Task: estimate the r²SCAN result for Sc5Si2Te2 (space group Cmce, no. 64).
Answer: energy of formation -1.06 eV per atom

Q: What does r²SCAN give for SrAg8In4 (space group I4/mmm)?
A: The energy of formation is -0.11 eV per atom.

Q: What does r²SCAN give for TaNbC2 (space group R3m, no. 160)?
A: The energy of formation is -0.61 eV per atom.

Task: estimate the vdW-DF3-opt1 result for AgAlSe2 (space group P4_2/m, no. 84).
Answer: energy of formation -0.51 eV per atom

Task: estimate the r2SCAN+rVV10 result for Rb3YAc2Te6 (space group C2/m, no. 12).
Answer: energy of formation -1.72 eV per atom

Task: estimate the r2SCAN+rVV10 result for Ba2ZnSi2S7 (space group C2/c, no. 15).
Answer: energy of formation -1.47 eV per atom

Q: What does r2SCAN+D4 give for Sc2GeSe4 (space group R-3m, no. 166)?
A: The energy of formation is -1.39 eV per atom.

Task: estimate the r²SCAN result for CdBeS2 (space group I-42d, no. 122).
Answer: energy of formation -0.98 eV per atom

Q: What does GGA-PBEsol give for VZn2CdGa3 (space group C2/m, no. 12)?
A: The energy of formation is -0.07 eV per atom.

Q: What does r2SCAN+U give for Ba2MnF7 (space group P2_1/c, no. 14)?
A: The energy of formation is -3.62 eV per atom.

Task: estimate the revTPSS result for Nd3Ni13B2 (space group P6/mmm).
Answer: energy of formation -0.35 eV per atom

Q: What does HSE give for inverse perovskite Ti3InN?
A: The energy of formation is -0.91 eV per atom.

As measured, ZrN (Fm-3m) has a formation enthalpy of -365.3 kJ/mol (298 K, NIST-JANAF thermochemical tables).
Task: estimate the RPA result for cubic ZrN (geometry optimized with r2SCAN) (remark: from hcp Zr).
Answer: energy of formation -1.85 eV per atom

Q: What does GGA-PBEsol give for Na4KH5 (space group R-3m, no. 166)?
A: The energy of formation is -0.20 eV per atom.

Q: What does HSE give for Y2CrSbO7 (space group Imma, no. 74)?
A: The energy of formation is -2.76 eV per atom.

Task: estimate the r2SCAN+U result for ZnNiFeGaO5 (space group P-1, no. 2).
Answer: energy of formation -1.66 eV per atom

Q: What does r2SCAN+U give for Ba2LaCo2TaO8 (space group P2/m, no. 10)?
A: The energy of formation is -2.83 eV per atom.

Task: estimate the r²SCAN result for Sc2Se (space group P4/nmm).
Answer: energy of formation -1.19 eV per atom

Q: What does r²SCAN give for KNbF6 (space group P42/mcm)?
A: The energy of formation is -3.40 eV per atom.

When MnTe (P63/mmc) is measured, the formation enthalpy is -109 kJ/mol (at 298 K, from electromotive forces at 300–450 K).
Task: estimate the LDA result for MnTe (space group P63/mmc) (remark: not the ground state; doubtful: it includes the strain energy of another functional's geometry).
Answer: energy of formation 0.17 eV per atom

Task: estimate the AM05 result for CsTmCdTe3 (space group Cmcm).
Answer: energy of formation -1.04 eV per atom

When CrF4 (P42/mnm) is measured, the formation enthalpy is -1203 kJ/mol (at 298 K, from gas-phase and heterogeneous equilibria).
Q: What does r2SCAN+U+rVV10 give for α-CrF4 (space group P4_2/mnm, no. 136)?
A: The energy of formation is -2.59 eV per atom.

Task: estimate the r²SCAN result for Ir2PdSn4 (space group R-3m, no. 166).
Answer: energy of formation -0.32 eV per atom

Q: What does r²SCAN give for Ag3In (space group C2/m, no. 12)?
A: The energy of formation is -0.03 eV per atom.

Task: estimate the MACE-MPA-0 (machine-learned potential) result for NbMoCo (space group P3m1, no. 156).
Answer: energy of formation 0.26 eV per atom

Task: estimate the r²SCAN result for ZrTiAs2 (space group P6_3mc, no. 186).
Answer: energy of formation -1.19 eV per atom

Q: What does r²SCAN give for Tm3Ir (space group Pnma, no. 62)?
A: The energy of formation is -0.71 eV per atom.

Task: estimate the r²SCAN result for Fe4Ru8GaSi3 (space group R-3m).
Answer: energy of formation -0.40 eV per atom

Q: What does r²SCAN give for Sr3Ga3Al2 (space group Pnma, no. 62)?
A: The energy of formation is -0.44 eV per atom.

Q: What does r²SCAN give for La2CoRuAl6 (space group Fm-3m, no. 225)?
A: The energy of formation is -0.48 eV per atom.

Q: What does GGA-PBEsol give for BaBe2NiB2O6F2 (space group P-3, no. 147)?
A: The energy of formation is -2.64 eV per atom.

Task: estimate the r²SCAN result for Ti2Ru (space group P-3m1, no. 164).
Answer: energy of formation -0.54 eV per atom